Computed values

* Rb3Au7 (space group Cmmm): r2SCAN (remark: metallic, and in good metals electrons carry most of the heat) κ_el at room temperature from the Wiedemann–Franz relation 21 W/m-K, B/G ratio 3.18, compressional wave velocity 2.81 km/s, v_t 1.32 km/s, Debye velocity 1.49 km/s, T_Debye 147 K, lower limit of lattice thermal conductivity 0.33 W/m-K
* Mn-Pb compound Mn₅Pb (space group Cmmm, #65): PBEsol bulk modulus K 182 GPa
* rhombohedral Bi₂Se₃: r2SCAN+rVV10 rms atomic displacement of bismuth per Cartesian direction at 298 K 0.114 Å, rms atomic displacement of selenium per Cartesian direction at 298 K 0.107 Å
* BaSe2 (space group C2/m): PBEsol mean atomic volume 30.0 Å3/atom [lab value: BaSe2 (C2/c): volume = 33.10 Å³/atom (diffraction)]
* GeAsTe3 (space group P-31m): r2SCAN+rVV10 exfoliation energy 18.0 meV/Å², E_exfoliation 77 meV per atom, interlayer binding energy for an energetically more favourable stacking 19.0 meV/Å²
* Sr-Eu-Tl compound Sr₂EuTl₃ (space group P4/mmm, #123): r2SCAN modulus of the europium nuclear quadrupole coupling e²Qq/h 32.8 MHz, highest NQR transition frequency for Eu 9.83 MHz
* barium titanium oxide Ba₃TiO₅ (space group I4/mcm, #140): r2SCAN, on the structure from r2SCAN0 high-frequency dielectric constant calculated with r2SCAN 3.90
* RbCa(CO3)F (space group P-62m): r2SCAN nearest-neighbour C–O distance 1.28 Å, nearest-neighbour Ca–F distance 2.22 Å, nearest-neighbour Rb–O distance 3.01 Å
* 2H-WSe₂ (space group P6₃/mmc, #194), Cr-for-W substitution: HSE06 reorganization energy for electron capture by the q = 0 defect 0.17 eV, mean phonon energy ħω for electron capture at q = 0 19 meV, lower bound on the HR factor for electron capture at charge 0 9.2
* Ba2Mg12In5 (space group R-3m): r2SCAN n(Ba 5p) per atom summed over filled states 6.0, occupied Ba 5p band centre relative to E_F -13.91 eV, n(In 5s) per atom summed over filled states 1.5, occupied In 5s band centre relative to E_F -5.58 eV, n(In 5p) per atom summed over filled states 3.1, occupied In 5p band centre relative to E_F -2.77 eV
* Au-Ag-Sn compound Au₃AgSn₃ (space group R3̄, #148): vdW-DF3-opt1 theoretical band gap 0.00 eV
* InP (100) with an YPt₃ overlayer: r2SCAN interfacial energy per unit area (γ_int) -0.11 J m⁻²
* nickel aluminum arsenide Ni₅AlAs₂ (space group Immm, #71): r2SCAN elastic tensor component C11 227 GPa, elastic tensor component C12 129 GPa, elastic tensor component C13 127 GPa, elastic tensor component C22 260 GPa, elastic tensor component C23 115 GPa, elastic tensor component C33 321 GPa
* Cu₂PtNiSr₄P₄ (space group Imm2, #44), +2% isotropic strain within the (001) plane: r2SCAN min. optical phonon freq. at Γ (imag. as negative) 71.88 1/cm
* Ho₂SiO₄S (space group Pbcm, #57): r2SCAN rms atomic displacement of holmium per Cartesian direction at 0 K 0.031 Å, rms atomic displacement of silicon per Cartesian direction at 0 K 0.039 Å, rms atomic displacement of oxygen per Cartesian direction at 0 K 0.053 Å, rms atomic displacement of sulfur per Cartesian direction at 0 K 0.052 Å
* C₁₃H₁₅BrO₃ (space group P2₁, #4): r2SCAN with spin–orbit coupling valence-band spin-splitting energy 4 meV, spin splitting of the conduction band 0.00 meV
* Hf-Ta-Mo compound HfTa₂Mo (space group P4/mmm, #123): r2SCAN mean atomic volume 18.4 Å3/atom
* strontium calcium iridium oxide Sr₃CaIrO₆ (space group R3̄c, #167), (101̄1) surface, top layer Sr, then O, from the bulk band edges: r2SCAN surface ionization potential 3.14 eV
* InScMgSiO₆ (space group R3, #146), constrained to the MgAlInSiO₆ lattice: BEEF-vdW (remark: doubtful) hole effective mass (harmonic mean over directions) 3.149 m_0
* Pd-Cu-Au compound Pd₃Cu₂Au₃ (space group Pmmm, #47): r2SCAN n(Pd 4d) per atom summed over filled states 9.5, occupied Pd 4d band centre relative to E_F -2.30 eV, n(Cu 3d) per atom summed over filled states 9.8, occupied Cu 3d band centre relative to E_F -2.09 eV, n(Au 5d) per atom summed over filled states 9.7, occupied Au 5d band centre relative to E_F -4.28 eV
* Ni-Sn compound NiSn (space group P6₃/mmc, #194), (101̄0) surface, 13.6 Å thick: r2SCAN electronic density of states near the Fermi level (within about 0.2 eV) 0.533 states/eV per atom
* amorphous silicon strontium oxide (Sr/(Si+Sr) = 0.14): HSE06 (remark: a learned potential made the glass) theoretical energy gap including band tails 5.485 eV
* Cu₃S₂Se (space group R3m, #160): HSE06 formation energy per atom -0.07 eV atom⁻¹
* Rh₂SrB₂N (space group I4/mmm, #139): r2SCAN ε′(633 nm) 2.9, imaginary dielectric function ε_2(633 nm) 15